{"compound": "CdHg4Se5", "space_group": "I-4m2, #119", "method": "DFT-HSE06", "calculated smallest direct gap [eV]": 0.12, "calculated SOC-corrected band gap [eV]": 0.00}
{"compound": "CaCrO8P2Sr", "space_group": "P-1, #2", "method": "r2SCAN+U", "electron effective mass m_e* at 9° to [110] [m_0]": 12, "electron mass 17° off the ab-plane normal [m_0]": 31}
{"compound": "GaNiZn", "space_group": "P42/mmc, #131", "method": "r2SCAN with the coupling to phonons", "γ (r2SCAN) [mJ/(mol K²)]": 3.25}
{"compound": "Cs2CuF6Pb", "space_group": "I4/mmm, #139", "method": "r2SCAN+U", "electric field gradient V_zz at Cs [×10²¹ V/m²]": 2.74, "quadrupole asymmetry parameter for cesium": 0.00, "magnitude of e²qQ/h at the Cs site [MHz]": 0.227, "highest-frequency Cs NQR line [MHz]": 0.049, "electric field gradient V_zz at Pb [×10²¹ V/m²]": -16.3, "quadrupole asymmetry parameter for lead": 0.02}
{"compound": "HoIr", "space_group": "Pm-3m, #221", "method": "DFT-r2SCAN", "N(E_F) [per eV per atom]": 0.27}
{"compound": "AlCa2Ni4Sn3", "space_group": "P-4m2, #115", "method": "DFT-r2SCAN", "magnitude of e²qQ/h at the Al site [MHz]": 2.75, "highest-frequency Al NQR line [MHz]": 0.825}
{"compound": "La3P4Pt2", "space_group": "C2/m, #12", "method": "DFT-r2SCAN", "ΔE_f [eV/atom]": -1.39}
{"compound": "GeScZr", "space_group": "P4/nmm, #129", "method": "DFT-r2SCAN", "unscreened plasma energy of the conduction electrons [eV]": 3.03, "lowest principal unscreened plasma frequency [eV]": 1.88, "lowest-energy plasmon [eV]": 16.16, "solar absorptivity of the opaque material [%]": 48, "VLT (10 nm film) [%]": 21, "hyperbolic window width [eV]": 0.00}
{"compound": "Au6Ba2PtZn", "space_group": "C2/m, #12", "method": "DFT-r2SCAN", "CIELAB lightness L*": 75, "CIELAB a*": 1, "CIELAB yellow-blue coordinate b*": 1, "C*": 1}
{"compound": "Ag6Ca2Ga3", "space_group": "P-62m, #189", "method": "DFT-r2SCAN", "unscreened plasma frequency [eV]": 4.45, "v_F,rms [×10⁵ m/s]": 5.95, "ρλ [×10⁻¹⁶ Ω m²]": 16.5, "minimum plasma energy ħω_p [eV]": 4.17, "max. plasma freq. [eV]": 4.95, "product of resistivity and electron mean free path along the most favourable axis [×10⁻¹⁶ Ω m²]": 13.1}
{"compound": "AuCsI4O12", "space_group": "P-1, #2", "method": "DFT-HSE06", "calculated band-gap energy [eV]": 3.42, "measured": "AuCsI4O12 (C2): band gap = 2.6 eV"}
{"compound": "As2CaPd2", "space_group": "I4/mmm, #139", "method": "DFT-r2SCAN", "unscreened plasma frequency [eV]": 4.98, "v_F,rms [×10⁵ m/s]": 7.13, "ρλ [×10⁻¹⁶ Ω m²]": 14.4, "minimum plasma energy ħω_p [eV]": 4.42, "max. plasma freq. [eV]": 5.93, "product of resistivity and electron mean free path along the most favourable axis [×10⁻¹⁶ Ω m²]": 10.6}
{"compound": "GeTi", "space_group": "P-6m2, #187", "method": "DFT-PBEsol", "wavenumber of the lowest-lying optical phonon at the Brillouin zone centre (negative if imaginary) [1/cm]": -51.96}
{"compound": "GaS5Sr2Y", "space_group": "Cmc21, #36", "system": "T = 300 K", "method": "DFT-r2SCAN", "Λ_median of heat-carrying phonons [nm]": 22, "median group velocity of heat-carrying phonons [km/s]": 2.3, "median τ of heat-carrying phonons [ps]": 8.9}
{"compound": "Zr6PtSb2", "space_group": "P-62m", "system": "+3.6% biaxial strain in the (11-20) plane", "method": "DFT-HSE06", "average DOS within approximately ±0.2 eV of the Fermi level [states/eV per atom]": 0.561, "strain energy E_s [meV atom⁻¹]": 37.55, "⟨σ_∥⟩ (tension positive) [GPa]": 7.022}
{"compound": "AlNiPtZr", "space_group": "F-43m, #216", "method": "DFT-r2SCAN", "unscreened plasma energy of the conduction electrons [eV]": 4.57, "lowest-energy plasmon [eV]": 15.13, "solar absorptivity of the opaque material [%]": 47, "VLT (10 nm film) [%]": 28, "average imaginary part of the interband relative permittivity (800–2500 nm)": 29}